PbO-type iron telluride by vdW-DF2 → V/N 27 A^3/atom [measured: FeTe (P63/mmc): volume 17.67 Å³/atom (diffraction)]
MgCaGe2P4 (space group I-4) by r2SCAN+SOC → V/N 23 A^3/atom
tetragonal zircon bismuth vanadate (space group #141) by DFT-r2SCAN → V/N 14 A^3/atom [measured: volume 14.63 Å³/atom (diffraction)]
Al3SbAs2 (space group Cmcm) by DFT-PBEsol → V/N 20 A^3/atom